Simulation summary

## hafnium titanium sulfide (Hf2TiS4) (C2/m)
r²SCAN results
Ti quadrupolar coupling constant CQ (absolute value): 16.5 MHz
frequency of the uppermost Ti NQR line: 3.29 MHz

## RbCuTiSeS2 (P21/m)
r²SCAN results
b-axis electron effective mass: 0.61 m0
mn* at 9° to the bc-plane normal: 3.9 m0
effective mass of electrons at an angle of 9° to the crystallographic c axis: 11 m0

## lutetium rhodium fluoride (LuRhF6) (R-3)
rev-vdW-DF2 results
volume: 13.7 Å3/atom

## zirconium tungsten germanide (Zr4WGe3) (I4/mcm)
GGA-PBEsol results
Debye temperature derived from elastic moduli: 378.8 K

## La0.5Y0.5Sc0.75Lu0.25O3/PbZrO3 interface, (001) orientation, at the in-plane lattice constant of La0.5Y0.5Sc0.75Lu0.25O3
a dielectric-dependent hybrid + spin-orbit coupling results
VBO (La0.5Y0.5Sc0.75Lu0.25O3 − PbZrO3): -0.540 eV
calculated Eg(La0.5Y0.5Sc0.75Lu0.25O3): 6.160 eV
calculated Eg(PbZrO3): 3.347 eV

## Sc2O3 (R-3c)
MACE-MPA-0+D3(BJ) (machine-learned potential) results
formation energy: -3.75 eV/atom
measured: Sc2O3 (Ia-3): formation enthalpy -3.95 eV/atom (298 K)

## antimony telluride (P-3m1)
r2SCAN+rVV10 shifted to the HSE06 gap results
ordinary refractive index at 589 nm: 4.73
nc(589 nm): 7.51
measured: Sb2Te3 (trigonal, R-3m): refractive index 9

## delafossite CuAlO2 (R-3m), -1% biaxial strain in the (11-20) plane
PET-MAD-S 1.6 (machine-learned potential) results
volume: 9.8 Å3/atom
measured: unstrained CuAlO2 (R-3m): volume 10.04 Å³/atom (diffraction)

## ZrTe3 (P21/m), holes
r2SCAN + spin-orbit coupling results
remark: The undoped crystal's own electrons and holes change the coefficient by 10 μV/K or more up to 10²¹ per cm³ at 300 K, up to 10²¹ at 600 K and up to 10²¹ at 900 K, and the second set's often at heavier doping and lower temperature too. Those values, of which some even have their sign reversed, hang on the overlap, and on giving electrons and holes the same relaxation time. r2SCAN can close a real gap. HSE06 gives these bands no gap
Seebeck coefficient α for a doping density of 1e+18/cm³ at 300 K: -19 uV/K
Seebeck coefficient α for a doping density of 1e+19/cm³ at 300 K: -19 uV/K
Seebeck coefficient α for a doping density of 1e+20/cm³ at 300 K: -20 uV/K
Seebeck coefficient α for a doping density of 1e+21/cm³ at 300 K: -32 uV/K

## LaI2Cl (P21/m)
r2SCAN+rVV10 results
shear modulus μ: 16 GPa
Young's modulus E: 41 GPa

## Cmcm Ta3N5(001) on Fddd BaAu2P4(111)
r2SCAN+rVV10 with HSE06 band edges results
VBO (Ta3N5 − BaAu2P4): -1.52 eV
CBO (Ta3N5 − BaAu2P4): -0.05 eV

## La2Pd4Ge3Sb (P-4m2)
r²SCAN results
mean Bader charge on lanthanum atoms: 1.62 e
mean Bader charge on palladium atoms: -0.74 e
mean Bader charge on germanium atoms: -0.10 e
mean Bader charge on antimony atoms: 0.01 e